Formula, Space group, System, Functional, Remark, Result, experiment
Mg₂BeBr₆ (magnesium beryllium bromide), "P3̄1m, no. 162", -, rev-vdW-DF2, -, E_f -1.3 eV atom⁻¹, -
InGaAlP3, P3m1, -, r2SCAN, -, hole effective mass (harmonic mean over directions) 0.274 m0, -
Br₇ClNbSi, "C2/m, no. 12", -, r²SCAN+D4, -, mass density 3.41 g/cc, -
Hg₃MgS₃Se, "Pm, no. 6", (001)-plane biaxial strain: -2%, SevenNet-0 (machine-learned potential), -, cell volume per atom 27 Å3/atom, -
gamma-VH2, Fm-3m, -1.5% biaxial strain in the (001) plane, r2SCAN, -, ρph(300 K) in the ab plane 14.64 μΩ-cm; 300 K lattice-scattering resistivity along c 12.34 μΩ-cm; electron-phonon coupling constant λ 0.355; mean free path le of conduction electrons at 300 K 5.201 nm, -
CoF₄ (cobalt fluoride), "P2₁/c, no. 14", -, r²SCAN+U, the magnetic order is undecided, net spin moment 0.6 μB/atom, -
B3AlN4, P3m1, -, r²SCANh, -, theoretical minimum direct band gap 6.366 eV, -
Rb2Pb2S3, I213, -, PBEsol, -, E_f -0.8 eV atom⁻¹, -
AsAt₃Cd₃, "Amm2, no. 38", -, r2SCAN, -, cell volume per atom 40 Å3/atom, -
Rh₄IrGe₃ (rhodium iridium germanide), "Pbam, no. 55", -, "a learned potential, quasi-harmonic to first order, on a structure that the potential relaxed and DFT didn't", -, "MLIP-predicted CLTE at T = 300 K, averaged over the three axes 8.5 ppm/K; linear thermal expansivity α averaged over 300–1000 K with a machine-learned force field 8.8 ppm/K; mean Grüneisen constant at 300 K using a machine-learned force field 1.86; (∂P/∂T)_V at 300 K from a machine-learned interatomic potential 5.20 MPa/K; αa(300 K) from a machine-learned interatomic potential 12.2 ppm/K; αb (300 K, MLIP) -3.7 ppm/K", -
KLi₂NbO₄ (potassium lithium niobium oxide), "P3₁21, no. 152", -, r²SCANh, -, theoretical minimum direct energy gap 6.08 eV; mass density 3.23 g/cc; energy above the convex hull of competing phases 30 meV/atom, -
Ba₃CaBr₈ (barium calcium bromide), "P4̄3m, no. 215", -, r²SCAN+rVV10, -, wavenumber of the softest optical phonon 22 cm^-1; highest vibrational frequency 187 cm^-1, -
CaLa₂ZrO₆ (calcium lanthanum zirconium oxide), "P2₁/c, no. 14", -, r2SCAN, -, mass density 5.75 g/cc; energy above the convex hull of competing phases -1 meV/atom; crystal binding energy relative to isolated atoms 6.92 eV atom⁻¹, -
SrIn2, P63/mmc, -, PBEsol, doubtful, ρph(300 K) in the ab plane 27.13 μΩ-cm; 300 K lattice-scattering resistivity along c 63.74 μΩ-cm; electron-phonon coupling constant λ 0.123; mean free path le of conduction electrons at 300 K 22.98 nm, -
arsenopyrite AsFeS, -, -, r2SCAN, -, "Debye sound velocity 4.96 km s⁻¹; maximum sound velocity over all directions 7.72 km s⁻¹; lowest elastic wave velocity along any direction 3.96 km s⁻¹; characteristic acoustic impedance of the polycrystalline material 45.4 MRayl; Cahill–Watson–Pohl κL,min at T = 300 K 1.24 W m⁻¹ K⁻¹", -
rhombohedral O₃PbZr, "R3c, no. 161", -, r2SCAN, -, mass density 7.89 g/cc; energy above the convex hull of competing phases 33 meV/atom; crystal binding energy relative to isolated atoms 6.12 eV atom⁻¹, O3PbZr (Pbam): density 8.3 g/cm³
Cs₂NaInF₆ (cesium sodium indium fluoride), "Fm3̄m, no. 225", -, LDA, -, theoretical band gap 5.7 eV, -
Sb2Se3, -, "sheet, two layers, turned 180°, Se over Se", PBE0@PBE, -, theoretical minimum direct band gap 1.343 eV, -
BaCuO₄RbZr, "P4/nmm, no. 129", -, HSE06, -, theoretical minimum direct energy gap 4.17 eV, -
BeGa2S4, I-42m, -, a fit to the RPA's screening (on r²SCAN's bands), -, inverse screening length μ 1.28 Å⁻¹, -
Cs₂GaBiH₂ (cesium gallium bismuth hydride), "Imm2, no. 44", -, G₀W₀@r²SCAN (with r²SCAN's spin-orbit coupling added), -, theoretical G0W0+SOC direct band gap 2.04 eV; theoretical offset of the smallest direct gap above the band gap in G0W0 with SOC 0.04 eV, -
orthorhombic CoMnSi, -, -, r2SCAN, -, cell volume per atom 12 Å3/atom, volume 12.27 Å³/atom (diffraction)
"GaP, doped with 10^19 cm⁻³ Be, grown at 750 °C with anion share 0.5", -, -, r²SCAN, -, log10 of the hole concentration in cm⁻³ 19.00; supersaturation of the dopant -0.357 eV, -
Ti-W-Ta-Al compound TiWTaAl, "F4̄3m, no. 216", -, PET-OMAD-S (machine-learned potential), -, lowest ω_opt(Γ) (< 0 if imaginary) 128.3 cm^-1, -